Computed values

r²SCAN+U gives NaCu2AcF8 (I422) a mean atomic volume of 13.9 Å³/atom. DFT-r2SCAN gives Au2Hf2O5 (P4/mbm) a mean atomic volume of 13.6 Å³/atom. r²SCAN+rVV10 gives La$_{6}$As$_{2}$P$_{3}$Se (C2/m, no. 12) a mean atomic volume of 28.3 Å³/atom. DFT-r2SCAN gives In$_{2}$IrO$_{5}$ (P2$_{1}$/c, no. 14) a mean atomic volume of 11.7 Å³/atom. DFT-PBEsol gives Sr$_{2}$IrCd$_{2}$ (C2/m, no. 12) a mean atomic volume of 27.4 Å³/atom. DFT-r2SCAN gives Sr$_{3}$MgIr$_{2}$O$_{9}$ (P$\bar{3}$m1, no. 164) a mean atomic volume of 12.3 Å³/atom. r²SCAN+rVV10 gives Rb$_{3}$KCdCl$_{6}$ (R$\bar{3}$c, no. 167) a mean atomic volume of 30.1 Å³/atom. r²SCAN+D3(BJ)-ATM predicts that W$_{2}$Ti$_{2}$GeSi$_{7}$ (P4mm, no. 99) has a mean atomic volume of 13.7 Å³/atom. As measured, URe2 (Cmcm) has a volume of 18.12 Å³/atom (diffraction). DFT-r2SCAN gives URe$_{2}$ (Cmcm, no. 63) a mean atomic volume of 17.9 Å³/atom. DFT-r2SCAN predicts that Co$_{5}$Ru$_{4}$ (I4/mmm, no. 139) has a mean atomic volume of 12.4 Å³/atom. DFT-r2SCAN predicts that Na$_{5}$Cm$_{4}$Si$_{4}$O$_{16}$F (I$\bar{4}$, no. 82) has a mean atomic volume of 12.8 Å³/atom. MACE-MPA-0 (machine-learned potential) gives Hf$_{4}$Ru$_{5}$Ga (P4/mmm, no. 123) a mean atomic volume of 16.4 Å³/atom.